tetragonal CdMgTe2 (110) [#122], film thickness 11.4 Å by DFT (PBEsol) -> conduction band minimum below the vacuum level 3.69 eV
trigonal WSSe [#164], two-dimensional crystal, 1 ML by optB88-vdW (remark: doubtful) -> conduction band minimum below the vacuum level 3.55 eV
tetragonal CaRb2H4 (001) [#139], film thickness 14.6 Å by HSE06@PBE -> conduction band minimum below the vacuum level 0.63 eV
α-CoNaO2 (11-20), film thickness 4.3 Å by PBE+U -> conduction band minimum below the vacuum level 3.24 eV
hexagonal InS [#194], two-dimensional crystal, 1 ML by HSE06 hybrid DFT -> conduction band minimum below the vacuum level 4.12 eV
GeSi3 [R3m], (11-20) surface, 7.8 Å film, hydrogen-capped by HSE06@PBE -> conduction band minimum below the vacuum level 3.21 eV
LaLuGeI2, sheet, two layers, parallel, I over I by PBE+D3(BJ) (remark: doubtful) -> conduction band minimum below the vacuum level 4.27 eV
GaInTe2, two-dimensional crystal, 2L, θ = 180°, Te-over-hollow registry by PBE+D3 (remark: doubtful) -> conduction band minimum below the vacuum level 4.23 eV
alpha-SnS (010) [#62], film thickness 4.0 Å by DFT-LDA -> conduction band minimum below the vacuum level 4.21 eV; vs measured: SnS (Pnma): surface electron affinity = 3.65 eV (single crystal, 300 K, XPS and IPES)
orthorhombic Zn5S2Se2Te (010) [#44], film thickness 6.0 Å by DFT (PBEsol) (remark: doubtful: the cells may differ in a second way, such as a distortion that only some of them made, so their differences needn't come from the stated change) -> conduction band minimum below the vacuum level 3.75 eV
GeBi2Te4, two-dimensional crystal, uniaxially strained by +1% along a shortest lattice vector by DFT (PBE) (remark: doubtful) -> conduction band minimum below the vacuum level 4.37 eV
chalcopyrite GaCuS2 (110), film thickness 5.6 Å by DFT (PBE) -> conduction band minimum below the vacuum level 4.45 eV
ZnSiP2 [R3m], (11-20) surface, 3.8 Å film by DFT (PBEsol) -> conduction band minimum below the vacuum level 4.35 eV
trigonal AlGa2As3 (11-20) [#156], film thickness 10.0 Å by r2SCAN meta-GGA -> conduction band minimum below the vacuum level 4.23 eV
orthorhombic ZnHgCdTe3 (010) [#44], film thickness 9.0 Å by WC -> conduction band minimum below the vacuum level 3.73 eV
monoclinic AlGaLi2O4 (010) [#12], film thickness 7.1 Å by HSE06@PBE -> conduction band minimum below the vacuum level 2.77 eV
Ge2TeSe, two-dimensional crystal by r2SCAN meta-GGA -> conduction band minimum below the vacuum level 3.34 eV
anatase TiO2 (100), film thickness 3.8 Å by DFT (PBEsol) -> conduction band minimum below the vacuum level 4.87 eV; vs measured: TiO2 (anatase, I41/amd): surface electron affinity = 4.1 eV (conduction band minimum relative to vacuum)
β-Ge3N4 (0001) [#176], film thickness 6.2 Å by HSE06@PBE -> conduction band minimum below the vacuum level 4.64 eV
TiSnS4, sheet, +1.5% uniaxial strain along a shortest lattice vector by DFT (PBEsol) -> conduction band minimum below the vacuum level 6.39 eV
α-GeSe [#62], two-dimensional crystal, number of layers: 4 by rev-vdW-DF2 -> conduction band minimum below the vacuum level 3.92 eV; vs measured: GeSe (Pnma): surface electron affinity = 4.27 eV (ionisation energy less the band gap)
beta-Ga2Se3 (010), film thickness 17.5 Å by PBE0@PBE -> conduction band minimum below the vacuum level 3.42 eV
rhombohedral Sb2Te3 [#166], two-dimensional crystal, number of layers: 2 by LAK -> conduction band minimum below the vacuum level 4.06 eV
beta-Sn3N4 [P63/m], (0001) surface, 6.9 Å film by DFT-LDA -> conduction band minimum below the vacuum level 5.91 eV
orthorhombic TiSiO4 (100) [#65], film thickness 15.7 Å by DFT (PBEsol) -> conduction band minimum below the vacuum level 6.65 eV
hexagonal GeO2 (0001), film thickness 9.5 Å by DFT (PBEsol) -> conduction band minimum below the vacuum level 4.72 eV
HgSnBr6, sheet by DFT (PBE) -> conduction band minimum below the vacuum level 5.18 eV
In2GaAs3 [Imm2], (100) surface, 4.2 Å film by PBE+D3 -> conduction band minimum below the vacuum level 3.58 eV
InGaSe2 [R3m], sheet, 3 layers by MS2 (remark: doubtful) -> conduction band minimum below the vacuum level 4.81 eV
ReVSeS3, two-dimensional crystal by DFT (PBE) (remark: doubtful) -> conduction band minimum below the vacuum level 4.17 eV
monoclinic Ga4InP5 (010) [#8], film thickness 5.8 Å by DFT-LDA -> conduction band minimum below the vacuum level 5.14 eV
wurtzite AlN [P63mc], (10-10) surface, 21.4 Å film by DFT-LDA -> conduction band minimum below the vacuum level 3.08 eV; vs measured: AlN (wurtzite, P63mc): surface electron affinity = 1.9 eV (298 K)